{"formula": "Al2GeSe", "sg": "I-42d", "case": "CB electrons", "xc": "HSE06 + SOC", "Seebeck coefficient S at T = 600 K and doping concentration 1e+18 cm⁻³ [μV/K]": -546, "Seebeck coefficient S at T = 600 K and doping concentration 1e+19 cm⁻³ [μV/K]": -350, "Seebeck coefficient S at T = 600 K and doping concentration 1e+20 cm⁻³ [μV/K]": -172, "Seebeck coefficient S at T = 600 K and doping concentration 1e+21 cm⁻³ [μV/K]": -60}
{"formula": "Sb3O7", "sg": "Imma", "xc": "r2SCAN meta-GGA", "Re εr at 633 nm wavelength": 3.8, "imaginary part of the dielectric function at 633 nm": 0.14}
{"formula": "Y2AsS", "sg": "R-3m", "xc": "r2SCAN meta-GGA", "plasma frequency [eV]": 4.99, "√⟨v_F²⟩ [×10⁵ m/s]": 8.54, "ρ·λ [×10⁻¹⁶ Ω m²]": 17.3, "ħω_p,min [eV]": 4.82, "largest principal value of ωp [eV]": 5.30, "ρ × λ (best axis) [×10⁻¹⁶ Ω m²]": 15.7}
{"formula": "VPd2", "sg": "Immm", "xc": "r2SCAN meta-GGA", "ρ [g cm⁻³]": 10.12, "energy relative to competing phases [meV atom⁻¹]": -48, "cohesive energy of the solid [eV/atom]": 4.60, "density of states at the Fermi level [per eV per atom]": 0.63}
{"formula": "Sr2YbTaO6", "sg": "P21/c", "xc": "r2SCAN meta-GGA", "formation energy relative to the convex hull [meV atom⁻¹]": 0.0, "cohesive energy of the solid [eV/atom]": 6.44, "ρ [g cm⁻³]": 7.51, "spin-orbit-corrected formation energy per atom [eV/atom]": -3.387}
{"formula": "WSBr2I2", "sg": "P1", "xc": "MS-B86bl", "me* [m_0]": 1.47}
{"formula": "CuO", "sg": "P4_2/mmc", "xc": "r2SCAN meta-GGA", "remark": "without LO-TO splitting", "maximum zone-center phonon frequency (no LO-TO splitting) [cm^-1]": 537, "experiment": "CuO (monoclinic (tenorite), C2/c): highest zone-centre phonon = 625 cm⁻¹ (powder, 300 K, Raman spectroscopy)"}
{"formula": "(013)-oriented BaAu2Ga2 surface", "sg": "Pnma", "xc": "r2SCAN meta-GGA", "vacuum work function [eV]": 3.25}
{"formula": "Tl2UO2S2", "sg": "C2/m", "xc": "r²SCAN+rVV10 shifted to the HSE06 gap", "RI at 589 nm (56° from the c axis)": 2.60, "refractive index at 589 nm in a direction 26° from the a axis": 2.82, "index of refraction for b-polarized light (589 nm)": 2.94}
{"formula": "TiCoPt2", "sg": "P4/mmm", "xc": "r2SCAN meta-GGA", "ρλ along the worst axis [×10⁻¹⁶ Ω m²]": 54.3}
{"formula": "RbYO2", "sg": "R-3m", "case": "Mg on Y's site", "xc": "r²SCAN with HSE06 band edges", "0–0 transition energy for electron capture starting from charge state 0 [eV]": 3.91, "relaxation energy for electron capture in charge state 0 [eV]": 1.24, "average phonon energy for electron capture in charge state 0 [meV]": 46, "Huang–Rhys factor (lower bound) for electron capture in the 0 charge state": 27.0, "classical barrier for nonradiative electron capture in the 0 charge state [eV]": 1.43, "vertical emission energy for radiative electron capture by the 0 state [eV]": 2.66}
{"formula": "ordered Mg0.5Zn0.5Te0.5Se0.5", "sg": "R3m", "xc": "derived from AMSET without the carriers' screening of phonons (r²SCAN's bands fitted to HSE06's, with spin-orbit coupling), and from the phonons' Boltzmann equation (r²SCAN)", "ZT_max (n-type, T = 900 K, κph scaled from 300 K)": 0.113}
{"formula": "Rb2NaPuO4", "sg": "P2/m", "xc": "r²SCAN+U", "magnetization M [μB/atom]": 0.00}
{"formula": "In4AsSb3", "sg": "Pmm2", "case": "neutral H interstitial, 32-atom cell, from the pure elements", "xc": "optPBE-vdW", "remark": "doubtful: it includes the strain energy of another functional's geometry", "formation enthalpy [eV]": 1.49}
{"formula": "Zn3Sb2O3F6", "sg": "I-43m", "xc": "HSE06 hybrid DFT", "E_form [eV/atom]": -1.98}
{"formula": "Pb2AcPaS6", "sg": "R3", "xc": "r²SCAN+rVV10", "effective mass of holes in the a–b plane [m_0]": 1.2, "c-axis hole mass mh,c [m_0]": 3.1}